Computed values

Task: estimate the r²SCAN result for a neutral Sn vacancy (site 1 of 2) in PbSnO3 [C2/c] (40-atom cell).
Answer: calculated largest E_g near the Fermi energy 1.024 eV and calculated electronic gap between occupied and empty levels 1.024 eV
Measurements on undoped PbSnO3 (Fd-3m) find a band gap of 2.8 eV (powder, UV-vis diffuse reflectance).

Task: estimate the r2SCAN+rVV10 result for Pm-3m CsHgF3(100) on Pm-3m SrTiO3(100), fit 3.
Answer: work per unit area to separate the interface into two free surfaces 1.20 J m-2, shortest interatomic distance across the interface 1.98 Å and interface dipole barrier -0.866 eV